Calculated properties

Calculations on MgHfPd3 (Cm) with r2SCAN yield a PDOS(E_F) of hafnium 5d orbitals per eV per atom of Hf of 0.99 and a PDOS(E_F) of palladium 4d orbitals per eV per atom of Pd of 0.16. Calculations on FeSnF4 (P-1) with r2SCAN+U yield an electron effective mass along a direction 4° from [001] of 0.50 m₀, an effective mass of electrons at an angle of 26° to [110] of 0.75 m₀ and an effective mass of electrons at an angle of 13° to [1−10] of 0.79 m₀. With r2SCAN, we obtain for Rh3Pt5 (Cmmm) a magnitude of m_s(Pt) with SOC of 0.14 μB and a net spin moment with SOC of 1.61 μB per formula unit. With HISS, we obtain for ReNi5 (Cmmm) a computed bandgap energy of 0.00 eV. With r2SCAN, we obtain for Pt2CuAl (P2/m) (+1% uniaxial strain along [001]) an a of 4.406 Å, a b of 2.847 Å, a length of lattice vector c of 4.876 Å, a D_calc of 14.04 g cm⁻³, an avg. NN distance r_NN of 2.613 Å and a minimum distance from Pt to its nearest neighbors of 2.613 Å. Calculations on UAsTe (I4/mmm) with LDA yield a magnetic moment of 0.59 μB per atom. Experimentally, UAsTe (I4/mmm) has a saturation moment per atom of 0.43 μB (magnetization). With BLYP, we obtain for rock-salt gadolinium arsenide a volume of 27.0 Å³ per atom. Measurements on GdAs (Fm-3m) find a volume of 25.08 Å³/atom (diffraction). Calculations on ω-titanium with r2SCAN yield a modulus of elasticity in shear of 70.5 GPa, a Young's modulus of 177 GPa, a Poisson ratio of 0.25, a D_calc of 4.67 g cm⁻³, a bulk modulus of elasticity of 119 GPa and a universal anisotropy factor A_U of 0.20. As measured, Ti (P6/mmm) has a shear modulus of 60 GPa (polycrystal, resonant ultrasound), a Young's modulus of 152 GPa (polycrystal, resonant ultrasound) and a bulk modulus of 107 GPa (equation of state from high pressure-temperature diffraction). As measured, Ti (P63/mmc) has a Poisson's ratio of 0.34 (>99% pure). As measured, Ti (α, hexagonal close-packed, P63/mmc) has a density of 4.51 g/cm³ (298 K). Calculations on SrRh6P4 (P-6m2) with r2SCAN yield a nearest-neighbour bond length d(Rh–P) of 2.39 Å and a nearest-neighbour bond length d(Sr–P) of 2.98 Å. Calculations on ordered W0.5Mo0.5Se2 (P-6m2) with r2SCAN shifted to the HSE06 gap + SOC yield a long-wavelength limit of the optical refractive index n_∞ of 3.53, an optical permittivity ε_opt of 12.5, an index of refraction at 589 nm of 4.28, a long-wavelength birefringence of 0.725, a birefringence at a wavelength of 589 nm of 1.345 and a lowest photon energy with direct absorption coefficient α_dir ≥ 1 μm⁻¹ of 1.69 eV. With r2SCAN, we obtain for Sr3Al2O5Cl2 (P212121) a B_0 of 86 GPa. With r2SCAN, we obtain for La2NiCu2 (C2/m) an average Bader volume of La of 24.1 Å3, an average Bader volume of Ni of 19.0 Å3 and an average Bader volume of Cu of 21.1 Å3. With r2SCAN+rVV10 with HSE06 band edges, we obtain for tetragonal CdZnTe2(100) [zincblende (110)] with a cubic cadmium selenide (110) overlayer, lattice match 3 a hole barrier from CdSe into CdZnTe2 of -0.723 eV and an electron barrier from CdZnTe2 into CdSe of -0.862 eV. Calculations on Ba2Ni3Al9 (C2/c) with r2SCAN yield a D(E_F) of 0.25 per eV per atom. With PBEsol, we obtain for Y3Al4 (Immm) (elements: metals) a lowest E_f (antisite pair) of 1.74 eV. With r2SCAN, we obtain for MgHfNiRh (F-43m) an elastic stiffness C11 of 162 GPa, an elastic stiffness C12 of 147 GPa and an elastic stiffness C44 of 71.7 GPa. Calculations on Tl2NdSmS4 (P2/m) with r2SCAN+rVV10 yield a volume of 27.2 Å³ per atom. With r2SCAN, we obtain for zinc azide (C2) a NLO coefficient d_powder of 0.86 pm/V, a largest second-harmonic generation d coefficient for all-parallel polarisations of 1.45 pm/V and a Miller's ratio of 0.120 pm/V. Calculations on Ba2MnPdO6 (R-3m) with r2SCAN+U yield a largest sphere-integrated spin magnetic moment of 2.65 μB. With r2SCAN+rVV10 with HSE06 band edges, we obtain for a tin-on-bismuth antisite defect (Sn_Bi) in Bi3InSn2Se8 (C2/m) (site 2a at 0 0 0, in the growth that favours it most) (remark: further charges may be stable) a ΔH_f (E_F = E_VBM + E_g/2) of 0.26 eV. With a hybrid's calculation of manganese's light (HSE06 ΔSCF on r2SCAN+U's structure, scaled to measurement), we obtain for MgInGaS4 (I-4) a luminescence energy of divalent manganese of 2.031 eV. Calculations on Bi2Te2S (P21/m) with r2SCAN + SOC (remark: The undoped crystal's own electrons and holes change the coefficient by 10 μV/K or more up to 10¹⁹ per cm³ at 300 K, up to 10²⁰ at 600 K and up to 10²¹ at 900 K, and the second set's often at heavier doping and lower temperature too. Those values, of which some even have their sign reversed, hang on the gap, and on giving electrons and holes the same relaxation time. r2SCAN usually makes a gap too narrow. HSE06 gives these bands a gap of 0.18 eV) yield a thermoelectric power of the undoped crystal at room temperature of -173 μV K⁻¹, a thermoelectric power of the undoped crystal at 600 K of -161 μV K⁻¹ and a thermoelectric power of the undoped crystal at 900 K of -149 μV K⁻¹. Calculations on Ba3SrCa2Te6 (C2/m) with r2SCAN+rVV10 yield an electron band mass of 0.38 m₀. Calculations on Ni12Pt3Al (P4/mmm) with r2SCAN yield a bulk resistivity times mean free path along the axis where the product is largest of 14.2 ×10⁻¹⁶ Ω m² and a current spin polarisation P of 50 %.